Simulation summary

| Crystal | Symmetry | Case | lab value | Method | Result |
|---|---|---|---|---|---|
| Zn2SeS | R3m, rhombohedral | valence-band holes | - | HSE06 with spin–orbit coupling | largest ratio of power factor to scattering time at 300 K with a thermopower of at least 100 μV/K in magnitude 4.4 ×10¹⁰ W/(m K² s); largest ratio of power factor to scattering time at 600 K with a thermopower of at least 100 μV/K in magnitude 20 ×10¹⁰ W/(m K² s) |
| kotulskite (PdTe) | - | neutral palladium vacancy (VPd), at the Pd-rich extreme | - | DFT-r2SCAN | unrelaxed formation energy E_f 0.53 eV; change in net magnetic moment 0.0 μ_B |
| Au3In2Sn2 | C2/m, monoclinic | - | - | DFT-r2SCAN | bulk resistivity times mean free path along the axis where the product is largest 14.7 ×10⁻¹⁶ Ω m² |
| Pr2InGe2 | P4/mbm, tetragonal | - | - | DFT-r2SCAN | Im ε_inter at ħω = 3 eV 18; Im ε_inter at ħω = 5 eV 8.0 |
| K3Na2HgF9 | P-3m1, trigonal | - | - | DFT-r2SCAN | site-projected magnetic moment of Hg 0.55 μ_B |
| ZrFe3Ge2 | P63/mmc, hexagonal | - | - | DFT-r2SCAN | crystal elongation from the Wulff construction 1; flatness of the equilibrium crystal habit 1.07; Wulff-averaged surface energy 1.74 J/m^2; formation energy ΔE_f for a 5 nm crystallite -0.112 eV per atom; sphericity of the Wulff shape 0.97 |
| LiMgTl | P63/mmc, hexagonal | - | - | DFT-r2SCAN | calculated E_g 0.0 eV |
| CsIn3 | I-4m2 | - | - | DFT-r2SCAN | clamped-ion dielectric permittivity ε(∞) 36.2; ionic dielectric constant ε_ion 4.81; refractive index (RI) 6.01; birefringence δ 1.578; normal-incidence reflectance below the band gap 0.511; electronic contribution to the polarizability 31.5 Å³ per formula unit |
| double perovskite Ca2InNbO6 | - | - | - | PBE0 | calculated E_g 5.9 eV |
| SrPd5Au7 | Imm2, orthorhombic | - | - | DFT-r2SCAN | average Bader volume per Sr atom 17.4 Å³; average Bader volume per Pd atom 16.0 Å³; average Bader volume per Au atom 19.7 Å³ |
| wurtzite ZnS | P63mc, hexagonal | sulfur-on-zinc antisite defect (SZn) | - | r2SCAN with HSE06 band edges | number of unpaired spins in charge state +2 0.00; number of unpaired spins in charge state +1 1; number of unpaired spins in charge state 0 0.00; number of unpaired spins in charge state -1 1; number of unpaired spins in charge state -2 0.00 |
| L-SbOF | Pnma | (001) surface, ending in Sb over O, from the bulk band edges | - | r2SCAN+rVV10 | conduction band minimum below the vacuum level 1.7 eV |
| Ti3SiO | Cmcm, orthorhombic | - | - | DFT-r2SCAN | E_f -1.6 eV per atom |
| TlCaLaBr6 | P-31c, trigonal | - | - | r2SCAN+rVV10 | energy offset between the first and second valence bands 0.37 eV |
| Ca2PtRhO6 | C2/m, monoclinic | for T = 600 K | - | DFT-r2SCAN | 3rd-order/2nd-order force ratio in percent for thermal displacements with classical statistics 20; percent 4-phonon contribution to τ⁻¹ of heat-carrying phonons 7; coherences' conductivity κ_C as a percentage of total lattice thermal conductivity 5 |
| beta-CuCNS | P63mc, hexagonal | germanium on the sulfur site (GeS), sublattice concentration 1/8 | - | DFT-r2SCAN | a-axis length 3.790 angstrom; lattice constant c 11.00 angstrom; mean shortest interatomic distance from the doping site 1.941 angstrom; per-atom volume change ΔV/V_0 0.880 % |
| Tm3U2O10 | C2/m, monoclinic | - | - | r2SCAN+U | μ_U (excl. 4f moments) 0.53 μ_B |
| Tl2HgUS4 | P2/m, monoclinic | - | - | r2SCAN+rVV10 | convex hull distance ΔE_hull 187 meV per atom; cohesive energy E_c 3.71 eV per atom; mass density 6.89 g/cm3; formation enthalpy with spin-orbit coupling -0.707 eV per atom |
| BaZn3Sb3 | R-3, rhombohedral | - | - | r2SCAN+rVV10 | magnitude of the Zn quadrupole coupling constant 2.79 MHz; highest zero-field quadrupole resonance frequency of the Zn nuclei 0.780 MHz; electric field gradient V_zz at Sb -12.3 ×10²¹ V/m²; (V_xx − V_yy)/V_zz at the Sb site 0.70; magnitude of the Sb quadrupole coupling constant 162 MHz; highest zero-field quadrupole resonance frequency of the Sb nuclei 45.0 MHz |
| quadruple perovskite SmCu3Fe4O12 | - | - | volume = 10.03 Å³/atom (100 K, diffraction) | DFT-r2SCAN | volume per atom 10 Å3/atom |
| Sc3ZnO | Pm-3m, cubic | - | - | DFT-r2SCAN | elastic constant C11 222 GPa; elastic constant C12 52.1 GPa; elastic constant C44 81.9 GPa |
| Li3Fe2(PO4)2F2 | P-1 | - | - | r2SCAN+U | net magnetization 0.0 μ_B/atom |
| Y2Pt2Sn | Cmmm, orthorhombic | - | - | DFT-r2SCAN | E_f -1.2 eV per atom |
| Y2RuSnSi | C2/m, monoclinic | - | - | DFT-r2SCAN | Im ε_inter at ħω = 3 eV 13; Im ε_inter at ħω = 5 eV 9.7 |